DFT results

cubic MnGa$_{4}$ [Im$\bar{3}$m], under biaxial strain of +1% in the (110) plane
functional: PBEsol+DMFT
remark: not the ground state
Sommerfeld constant: 17.700 mJ/(mol K²)
measured: MnGa4 (Im-3m): Sommerfeld coefficient = 9.15 mJ/(mol K²) (at low temperatures, by relaxation calorimetry, on several crystals glued together)

monoclinic Ag$_{2}$CdSiSe$_{3}$S [Cm]
functional: r2SCAN+rVV10
entropy of lattice vibrations at 50 K: 71.2 J/(mol K)
entropy of lattice vibrations at 100 K: 144.8 J/(mol K)
entropy of lattice vibrations at 200 K: 251.2 J/(mol K)
entropy of lattice vibrations at 298 K: 322.4 J/(mol K)
entropy of lattice vibrations at 600 K: 456.8 J/(mol K)
entropy of lattice vibrations at 1000 K: 556.8 J/(mol K)